First-principles data

Task: estimate the DFT (PBEsol) result for ordered Lu₂TiMg₀.₅Zn₀.₅N (space group I4/mmm) (on the lattice of Sc4Ti2MgZnN2).
Answer: frequency of the lowest Γ-point optical mode (negative values denote imaginary frequencies) -50.55 1/cm

Q: What does BEEF-vdW, on RPBE's structures give for the (110) surface of Zr2Co2Pb (space group P4/mbm) (slab: large)?
A: The adsorption energy ΔE_H calculated with the BEEF-vdW functional is -0.58 eV.

Q: What does r2SCAN meta-GGA give for Ba₈Au₃ (space group R3̄)?
A: The partial DOS of Ba 5d states at E_F per eV and Ba atom is 1.12 and the partial DOS of Au 5d states at E_F per eV and Au atom is 0.036.

Task: estimate the r2SCAN meta-GGA result for Sr₂Pd₄AuSb₃ (space group P4̄m2).
Answer: density of electronic states at ε_F 0.43 per eV per atom

Task: estimate the DFT (PBEsol) result for ordered Ir₃Si₀.₅Ge₀.₅ (space group I4̄2m) (+0.75% uniaxial strain along [001]).
Answer: mean atomic volume 14 Å³ per atom

Q: What does r2SCAN+SOC give for holes in CaAu2F12 (space group C2) (remark: The holes are so heavy that they may hop rather than move in bands, which the calculation assumes)?
A: The thermoelectric power at 600 K and a carrier density of 1e+18 cm⁻³ is 861 uV/K, the thermoelectric power at 600 K and a carrier density of 1e+19 cm⁻³ is 663 uV/K, the thermoelectric power at 600 K and a carrier density of 1e+20 cm⁻³ is 464 uV/K and the thermoelectric power at 600 K and a carrier density of 1e+21 cm⁻³ is 263 uV/K.

Task: estimate the r2SCAN meta-GGA result for Sc₂RuIn (space group P4/mmm).
Answer: bulk modulus 101 GPa

Q: What does r2SCAN+rVV10 give for C6H6BrN5 (space group P21)?
A: The shear modulus is 5.9 GPa, the elastic modulus (E) is 15.8 GPa, the lateral contraction ratio ν is 0.34, the ρ_calc is 1.90 g/cm³, the K is 15.4 GPa and the universal anisotropy index A^U is 5.6.

Task: estimate the r2SCAN+rVV10 result for GaSbS₃ (space group Pnma).
Answer: theoretical band-gap energy 1.6 eV

Q: What does PBEsol+DMFT give for TiPtCuIn (space group F4̄3m)?
A: The maximum long-time d-shell magnetic moment in the paramagnetic phase is 0.146 μB, the max. d-shell μ_inst is 1.622 μB and the m*/m_band is 1.141.

Task: estimate the r2SCAN meta-GGA result for Fe₂CuGa (space group P4/mmm).
Answer: abs. cross section per particle volume (small sphere in water, 400–700 nm) 20 μm²/μm³ and abs. cross section per particle volume (small sphere in water, 700–1350 nm) 5.5 μm²/μm³

Task: estimate the HSE06 hybrid DFT result for chromium tantalate (CrTaO₄) (space group C2/m).
Answer: theoretical band-gap energy 4.1 eV
Measurements on CrTaO4 (alloy, P42/mnm) find a band gap of 2.82 eV (UV-vis diffuse reflectance).